When MoNiRhPt [I4̄m2, no. 119] is calculated with r²SCAN, the Mo 4d partial density of states at the Fermi level per eV per Mo atom is 0.97, the Ni 3d partial density of states at the Fermi level per eV per Ni atom is 0.78, the Rh 4d partial density of states at the Fermi level per eV per Rh atom is 0.55 and the Pt 5d partial density of states at the Fermi level per eV per Pt atom is 0.35.

When Bi₃AsSe₃ [P2₁/m, no. 11] is calculated with r²SCAN + SOC (remark: The undoped crystal's own electrons and holes change the coefficient by 10 μV/K or more up to 10¹⁹ per cm³ at 300 K, up to 10²⁰ at 600 K and up to 10²⁰ at 900 K, and the second set's often at heavier doping and lower temperature too. Those values, of which some even have their sign reversed, hang on the gap, and on giving electrons and holes the same relaxation time. r2SCAN usually makes a gap too narrow. HSE06 gives these bands a gap of 0.04 eV), the thermopower S (undoped, best-conducting direction, 300 K) is 42 μV/K, the thermopower S (undoped, best-conducting direction, 600 K) is -8 μV/K, the thermopower S (undoped, best-conducting direction, 900 K) is -51 μV/K, the S (undoped, second-best conducting axis, 300 K) is -153 μV/K, the S (undoped, second-best conducting axis, 600 K) is -156 μV/K and the S (undoped, second-best conducting axis, 900 K) is -151 μV/K.

When the Li₂SnSe₃(1 1 0) surface [Cc, no. 9] is calculated with r²SCAN, the surface energy σ is 0.3 J/m^2.

When CaSO₄ [P2₁/c, no. 14] is calculated with HSE06, the theoretical direct band gap is 7.94 eV.

When the nitrogen-silicon pair (NO–SiGa) in InGaZnO₄ [P2/m, no. 10] (ordered alloy phase) is calculated with r²SCAN, the ΔE relative to the closest pair (lowest found, q = 0, d = 3.94 Å) is 0.14 eV, the ΔE relative to the closest pair (lowest found, q = 0, d = 4.09 Å) is 0.19 eV and the ΔE relative to the closest pair (lowest found, q = 0, d = 5.03 Å) is 0.38 eV.

We ran MEAM (force field) on Mn₃Co [Pm3̄m, no. 221] (remark: without LO-TO splitting) and found that its highest Γ-point phonon frequency is 216 cm^-1.

When InAlSe₃ [Cc, no. 9] is calculated with PBEsol, the orientationally averaged effective hole mass (harmonic average) is 0.344 m0, the isotropic shear modulus μ (Hill approximation) is 16.20 GPa, the E_Hill is 40.87 GPa, the maximum phonon frequency at Γ (simulation cell) is 388.7 cm^-1, the Poisson's ratio (Voigt–Reuss–Hill average) is 0.261 and the longitudinal wave velocity of the polycrystalline aggregate is 3.251 km s⁻¹.

We ran r²SCAN+rVV10 on MgSb₂ [Immm, no. 71] and found that its Drude plasma energy ħΩ_p is 5.41 eV, its Fermi velocity vF (rms) is 8.67 ×10⁵ m/s, its ρ0 × λ is 16.3 ×10⁻¹⁶ Ω m², its ωp,min is 4.84 eV, its ωp,max is 6.34 eV and its resistivity × MFP along the best axis is 12.6 ×10⁻¹⁶ Ω m².

We ran r²SCAN on Hf₃Zr₉O₄ [R32, no. 155] and found that its B0 is 145 GPa.

When NiTa₂Te₂O₁₀ [P1̄, no. 2] is calculated with r²SCAN+U, the largest local spin moment inside an integration sphere is 1.72 μB.

When BaZn₂V₂O₈ [R3̄, no. 148] is calculated with r²SCAN, the ab-plane effective electron mass is 6.5 m0 and the electron m* (∥ c) is 11 m0.

When Ag2CdSiS4 [Pmn21] (-0.8% biaxial strain in the (010) plane) is calculated with PET-OMAD-S+D3(BJ) (machine-learned potential), the strain-induced change in total energy is 0.649 meV atom⁻¹ and the half-trace of the in-plane stress tensor (compression negative) is -0.580 GPa.

When 4H-SiC (temperature: 300) is calculated with HSE06, the lattice part of the thermal conductivity parallel to c at room temperature (Boltzmann transport theory, HSE06 hybrid DFT) is 367.02 W/(m K). As measured, it has a thermal conductivity of 324 W/(m K) (4H, single crystal, along c, 300 K, semi-insulating).

We ran r²SCAN+rVV10 with HSE06 band edges on F-43m GaN(110) on R-3m SrZrN2(10-14) and found that its valence-band offset (film minus the substrate) is -1.09 eV and its conduction-band offset (film minus the substrate) is 0.768 eV.

We ran r²SCAN on the SrV₂O₆(1 0 0) surface [C2/c, no. 15] (terminated by a half layer of O over O, V, a half layer of O and Sr) and found that its outward displacement of the outermost O atoms relative to the slab centre is 0.11 angstrom.

We ran LDA on Si₃Ge₂Sn [I4̄m2, no. 119] and found that its ΔHf is 0.1 eV/atom.

We ran r²SCAN with HSE06 band edges on the yttrium vacancy (VY) in Sr₂YAg₅S₆ [C2/m, no. 12] (remark: further charges may be stable) and found that its trap level Et − Ev (-/+) is 0.46 eV, its trap depth Ec − Et (-/+) is 1.83 eV, its trap level Et − Ev (3-/-) is 0.56 eV and its trap depth Ec − Et (3-/-) is 1.73 eV.

When In₂Al₂SnTe₄ [C2, no. 5] (temperature: 600, bands: hse06, carriers: electrons, doping: 19) is calculated with AMSET without the carriers' screening of phonons (r²SCAN's bands fitted to HSE06's, with spin-orbit coupling), the relative contribution of polar optical phonons to electron scattering in the pure crystal at 600 K is 81 %, the inverse electron lifetime due to polar phonons in the impurity-free crystal at 600 K is 73.9 per ps, the electrical conductivity σ calculated with AMSET for 10¹⁹ cm⁻³ electron doping at 600 K is 62 S/cm and the n-type Seebeck coefficient S (10¹⁹ cm⁻³, 600 K, AMSET) is -424 μV/K.

When TlGeVI₆ [P312, no. 149] is calculated with r²SCAN+U+rVV10, the average Bader charge of Tl is 0.61 e, the average Bader charge of Ge is 0.80 e, the average Bader charge of V is 1.30 e and the average Bader charge of I is -0.45 e.

We ran r²SCAN+rVV10 on La₂Sn₃Bi₃ [Pmmm, no. 47] and found that its ΔHf is -0.6 eV/atom.

When Ba2SnTe4 [Ama2] is calculated with r²SCAN+rVV10, the rigidity modulus is 12 GPa and the E-modulus is 31 GPa.

We ran r²SCAN+rVV10 on Cs₂Pr₂ZrSe₆ [C2/m, no. 12] and found that its electron occupation of the 5p subshell per cesium atom is 6.0, its VBM-referenced center of mass of the occupied Cs 5p partial DOS is -8.12 eV, its electron occupation of the 5d subshell per praseodymium atom is 1.8, its electron occupation of the 4d subshell per zirconium atom is 2.5, its electron occupation of the 4p subshell per selenium atom is 4.8 and its VBM-referenced center of mass of the occupied Se 4p partial DOS is -1.56 eV.

We ran r²SCAN+rVV10 on BiIn₂SbTe₄ [P2/m, no. 10] (remark: may be too low, without LO-TO splitting) and found that its phonon cut-off frequency ν_max is 138 cm^-1.

When CdZn₅S₄Se₂ [P3m1, no. 156] (strained +1.12% in shear between [112̄0] and [11̄00]) is calculated with PBEsol, the lowest optical-branch frequency at the BZ center (negative for an imaginary mode) is 28.83 cm^-1.

When BaCu₂GeS₄ [P3₁21, no. 152] is calculated with HSE06, the theoretical direct band gap is 2.39 eV and the theoretical energy gap including spin-orbit interaction is 2.36 eV. When BaCu2GeS4 (P3121) is measured, the band gap is 2.47 eV (powder) and the band gap is 2.49 eV (UV-vis diffuse reflectance).

When In₃BN₃Sb [P3m1, no. 156] is calculated with rev-vdW-DF2, the DOS within ~0.2 eV of EF is 0.179 states/eV per atom.

We ran HSE06 on Sr₂Cr₂O₇ [C2/m, no. 12] and found that its largest sphere-integrated Cr moment magnitude is 0.77 μB.

We ran r²SCAN on YAsO3 [R3m] and found that its root-mean-square displacement of Y along one axis at 0 K is 0.038 angstrom, its root-mean-square displacement of As along one axis at 0 K is 0.043 angstrom and its root-mean-square displacement of O along one axis at 0 K is 0.063 angstrom.

We ran r²SCAN + SOC on Fe₃CoRh₂ [Cmmm, no. 65] and found that its spin magnetization is 2.06 T.

We ran r²SCAN on Mn₂Si [P6₃/mmc, no. 194] and found that its minimum Mn–Si interatomic distance is 2.38 angstrom and its nearest-neighbour spacing d(Mn–Mn) is 2.57 angstrom.

We ran r²SCAN on La₄RhAgAu₂ [R3̄m, no. 166] and found that its electron occupation of the 5d subshell per lanthanum atom is 2.2, its DOS-weighted average of E − EF over occupied La 5d states is -2.18 eV, its electron occupation of the 4f subshell per lanthanum atom is 0.2, its DOS-weighted average of E − EF over occupied La 4f states is -1.95 eV, its electron occupation of the 4d subshell per rhodium atom is 8.4 and its DOS-weighted average of E − EF over occupied Rh 4d states is -2.30 eV.

When NbAs [P-6m2] is calculated with r²SCAN, the relative change in cell parameter a (%) for a relative volume change of 1% is 0.43 and the axial strain εc (%) at a volume strain of 1% is 0.14.